| Crystal | Symmetry | Case | Functional | Result | observed |
|---|---|---|---|---|---|
| MoO3·H2O | P2_1, No. 4 | - | PBEsol | atomic volume 10.5 Å³/atom | - |
| Cr2 Se2 Te1 | - | ultrathin sheet, bilayer, parallel stacking, Te above subsurface Se | rev-vdW-DF2 | largest atomic spin magnetic moment 3.006 μ_B | - |
| Cl4 Cs1 Re1 | I4/mcm, No. 140 | - | a study of an altermagnet's splitting in HSE06 (with r2SCAN+rVV10's k-mesh correction) | HSE06-calculated average altermagnetic (AM) splitting of opposite-spin bands 0.030 eV | - |
| Cd1 Li1 Na1 Se2 | P3m1, No. 156 | - | r2SCAN, of the electrons alone, at long wavelengths | real part of the refractive index 2.250; birefringence 0.049 | - |
| H1 Ni3 Si1 | P4/mbm, No. 127 | - | r2SCAN | ΔE_f -0.31 eV atom⁻¹ | - |
| F5 H3 Na2 | C2/m, No. 12 | - | HSE06 | calculated band gap E_g 9.20 eV | - |
| Ag1 In2 Li1 Se4 | I-4, No. 82 | - | PBE | atomic volume 28.0 Å³/atom | - |
| Cl4 I2 Nb1 W1 | P-1, No. 2 | - | r2SCAN+U+rVV10 | largest atomic magnetic moment 1.71 μ_B; magnetization 0.00 T; lowest energy among non-FM spin configurations, referenced to FM -21 meV per magnetic atom | - |
| Be1 Cl2 | P3_121, No. 152 | - | PBEsol | calculated min. direct gap 6.526 eV | - |
| B1 Ga1 O4 Sr1 | Cc, No. 9 | - | r2SCAN | atomic volume 12.0 Å³/atom | B1 Ga1 O4 Sr1 (Pccn): volume 14.18 Å³/atom (diffraction) |
| C2 Si1 Ti1 | P-4m2, No. 115 | -1% equibiaxial strain in (110) | PBEsol | effective mass of electrons 0.50 m0 | - |
| GeSiO4 | C2221 | - | HSE06@PBE | calculated band gap E_g 6.12 eV | - |
| B2 Os2 Si1 | I4/mmm, No. 139 | - | r2SCAN | ΔE_f -0.36 eV atom⁻¹ | - |
| Ca1 Sb2 Sn1 | P4/mmm, No. 123 | wavelength: 633, thickness: 10 | PBEsol, from the optical spectrum | Drude plasma energy ħω_p 5.06 eV | - |
| CdMn3S4 | Cmmm | - | r2SCAN | largest atomic magnetic moment 4.36 μ_B; magnetization 0.00 T; lowest energy among non-FM spin configurations, referenced to FM -66 meV per magnetic atom | - |
| P2 Rh2 Sr1 | I4/mmm, No. 139 | - | PET-OMAD-S (machine-learned potential) | arithmetic mean of the Voigt and Reuss shear moduli 36.64 GPa; modulus of elasticity (Hill average) 95.66 GPa; second-order elastic constant C11 181.5 GPa; second-order elastic constant C12 83.26 GPa; second-order elastic constant C13 49.50 GPa; second-order elastic constant C33 83.94 GPa | - |